DFT results

Pt3Cu2 (R-3m), at 8 GPa by HISS → density of states within about 0.2 eV of the Fermi energy 0.397 states/eV per atom
rutile MoO2 (P4_2/mnm, #136) by LDA (VWN) → magnetic moment per atom 0.45 Bohr magnetons per atom
Rb2AgBrCl3 (Amm2, #38) by r²SCAN+rVV10 → 4p orbital population per Rb atom (occupied states) 6.0, centroid of the occupied Rb 4p PDOS (E_VBM = 0) -9.46 eV, 4d orbital population per Ag atom (occupied states) 9.5, centroid of the occupied Ag 4d PDOS (E_VBM = 0) -3.70 eV, 4p orbital population per Br atom (occupied states) 5.5, centroid of the occupied Br 4p PDOS (E_VBM = 0) -1.63 eV
Mg3TaAu4 (P4/mmm, #123) by MACE-MPA-0 (machine-learned potential) → enthalpy of formation -0.42 eV atom⁻¹
FrYO2 (P6_3/mmc, #194) by DFT (PBEsol) → reciprocal of the direction-averaged inverse hole effective mass 0.799 m_e, VRH shear modulus G 42.14 GPa, Young's modulus (Voigt–Reuss–Hill average) 108.8 GPa, C11 191.1 GPa, C12 59.23 GPa
alpha-As2Se3, Ni at an interstitial site (Ni_i) by r²SCAN+rVV10 with HSE06 band edges (remark: further charges may be stable) → number of unpaired spins in charge state +2 2, number of unpaired spins in charge state +1 1, number of unpaired spins in charge state 0 0.00
Sr3Ti2O5F4(101) slab (I4/mmm, #139), terminated by half a plane of Sr over O, from the bulk band edges by HSE06 hybrid DFT → E_vac − E_VBM 5.31 eV
polar orthorhombic HfO2 (Pca2_1, #29) by r2SCAN meta-GGA → energy above the hull (EAH) 20 meV/atom, cohesive energy per atom 7.80 eV atom⁻¹, density ρ 10.47 g/cc, formation energy per atom including spin-orbit coupling -3.776 eV atom⁻¹; vs experiment: HfO2 (phase not stated): cohesive energy = 7.815 eV per atom (heats of formation), formation enthalpy = -1140 kJ/mol, or -3.93 eV/atom (293 K); HfO2 (tetragonal, P42/nmc): density = 10.1 g/cm³
Na10Co4O9 (P-1) by HSE06 hybrid DFT → calculated smallest valence-to-conduction band separation at the same k-point 3.12 eV
stannite Cu2MnSnS4 (I-42m) by r2SCAN meta-GGA → effective mass of electrons in the (001) plane 0.25 m_e, effective mass of electrons along the crystallographic c axis 0.26 m_e
NaAl4W3Re4O27 (Pc, #7) by r2SCAN meta-GGA → bulk modulus 140 GPa
Ba2SrGe12O27 (C2, #5) by r2SCAN meta-GGA → K/G 2.11, compressional wave velocity 5.67 km s⁻¹, transverse sound velocity 3.06 km s⁻¹, Debye-averaged speed of sound 3.41 km s⁻¹, Debye temperature T_D 431 K, minimal lattice thermal conductivity (k_min) 1.2 W/(m K)
MnHfN2 (Pna2_1, #33) by r2SCAN meta-GGA → density ρ 7.90 g/cc, formation energy with respect to competing phases 73 meV/atom, cohesive energy per atom 6.06 eV atom⁻¹
Rb2InTiBr6 (P21/c) by r²SCAN+U+rVV10 → atomic volume 34.0 A^3/atom
Pd2Si (I4/mmm, #139) by r2SCAN meta-GGA → maximum phonon energy 47 meV
interface between Mo (110) and ZnO (11−20) by r²SCAN+rVV10 (remark: this method failed a lab check: a work of adhesion's change between two substrates) → work of interfacial separation per unit area 2.41 J/m^2, interfacial work of adhesion (bounded above by 2γ of the metal) 2.41 J/m^2, θ_c 107 deg
LiInSnSe4 (I-4) by r²SCAN+rVV10 → electric field gradient V_zz at Li 0.02 ×10²¹ V/m², EFG asymmetry (Li) 0.00, magnitude of C_Q(Li) 0.019 MHz, max. NQR freq. (Li) 0.010 MHz, electric field gradient V_zz at In 0.165 ×10²¹ V/m², EFG asymmetry (In) 0.00
Li7BiO6 (R3, #146) by r²SCANh, of the electrons alone, at long wavelengths → birefringence magnitude 0.062, optical refractive index 1.794
Mo2N (I41/amd) by r2SCAN meta-GGA → density of states within about 0.2 eV of the Fermi energy 0.667 states/eV per atom
Sc4NiCuSi6(111) slab (Fmm2, #42), NM calculation by r2SCAN meta-GGA → E_surf 1.23 J/m^2
PrAgGa2Al (I-4m2) by r2SCAN meta-GGA → enthalpy of formation -0.57 eV atom⁻¹
Hf5N4 (I4/m) by r2SCAN meta-GGA → interband contribution to ε_2 at 3 eV 8.8, interband contribution to ε_2 at 5 eV 4.8
ScMgZnAl (Pmmm, #47) by r2SCAN meta-GGA → ħω_p 5.43 eV, root-mean-square Fermi velocity 7.86 ×10⁵ m/s, resistivity–mean free path product (ρλ) 13.5 ×10⁻¹⁶ Ω m², minimum unscreened plasma frequency 4.24 eV, highest plasma frequency ω_p in any direction 7.09 eV, resistivity–mean free path product along the best axis 8.17 ×10⁻¹⁶ Ω m²
BaCaBeSb2 (Cmc2_1, #36), biaxially strained by +0.8% in the (100) plane by HISS → atomic volume 30.3 A^3/atom
Cu2FeSnTe4 (I-42m), temperature: 300 by HSE06 hybrid DFT (remark: without scattering by spins) → largest eigenvalue of the κ_l tensor at 300 K (HSE06 + BTE) 7.89 W/(m K), directionally averaged lattice thermal conductivity κ_L of the isotopically pure crystal at 300 K from the HSE06 phonon BTE 7.76 W/(m K), a-axis lattice thermal conductivity at 300 K (BTE, HSE06) 7.89 W/(m K), b-axis lattice thermal conductivity at 300 K (HSE06, phonon BTE) 7.89 W/(m K), κ_L,c (300 K, BTE, HSE06) 7.15 W/(m K)
BiSbSe2Te (R-3m, #166) by r²SCAN+D3(BJ) → reciprocal of the direction-averaged inverse hole effective mass 0.486 m_e
BaMg4Ge3 (P4/mmm, #123), CB electrons by HSE06 + spin-orbit coupling → S (600 K, doping 1e+18 cm⁻³) 37 μV K⁻¹, S (600 K, doping 1e+19 cm⁻³) 33 μV K⁻¹, S (600 K, doping 1e+20 cm⁻³) -11 μV K⁻¹, S (600 K, doping 1e+21 cm⁻³) -39 μV K⁻¹
C4H12Br4FeAs (F-43m) by DD-RSH-CAM → largest local spin magnetic moment μ_spin 4.311 Bohr magnetons
HfSb2 (I4/mcm, #140) by MACE-MPA-0 (machine-learned potential) → atomic volume 23.9 A^3/atom; vs experiment: HfSb2 (Pnnm): volume = 24.00 Å³/atom (diffraction)
C17H20N2O (P1, #1) by HSE06 hybrid DFT → calculated band gap 4.42 eV
SrH2SnO2BrCl (Cm, #8) by r2SCAN meta-GGA (remark: doubtful: two programs disagree under PBEsol) → reciprocal of the direction-averaged inverse hole effective mass 1.625 m_e
KYO2 (R-3m, #166), calculated at 300 K by r2SCAN meta-GGA → phononic part of the thermal conductivity for heat flow along the crystallographic a axis 11 W/(m K), b-direction phonon thermal conductivity k_ph 11 W/(m K), lattice thermal conductivity along [001] 4.7 W/(m K)